Sr₂YTaO₆ [I4/m] by r2SCAN meta-GGA -> mean atomic volume 14.1 Å3/atom [measured: Sr2YTaO6 (P21/c): volume = 14.04 Å³/atom (293 K, diffraction)]
N₂S₃O [Cc], at 8 GPa by PBEsol+D3 -> mean atomic volume 13.2 Å3/atom
BaBi₂HfO₆ [R3] by HSE06 hybrid DFT -> mean atomic volume 16.3 Å3/atom
Ca₂HfZrAs₄ [P2/m] by r2SCAN meta-GGA -> mean atomic volume 22.9 Å3/atom
Cu₂NiAl [P4/mmm] by r2SCAN meta-GGA -> mean atomic volume 11.6 Å3/atom
Ba₁₄Cu₂In₄N₇ [P2/m] by r2SCAN+rVV10 -> mean atomic volume 29.1 Å3/atom [measured: volume = 29.25 Å³/atom (293 K, diffraction)]
Ni₉O₁₀ [P1̄] by r2SCAN meta-GGA -> mean atomic volume 9.3 Å3/atom
RbK₃S₂ [P4̄m2] by r2SCAN+rVV10 -> mean atomic volume 34.5 Å3/atom
Cs2NaIrH6 [P-3m1] by r2SCAN meta-GGA -> mean atomic volume 19.5 Å3/atom
Re₃S₃Se₂Te [Cm] by HSE06+D3(BJ) -> mean atomic volume 18.4 Å3/atom
NbNi₂Rh₃Al₂ [P3m1] by DFT (PBEsol) -> mean atomic volume 13.8 Å3/atom
TiCoP [Pnma] by r2SCAN meta-GGA -> mean atomic volume 12.0 Å3/atom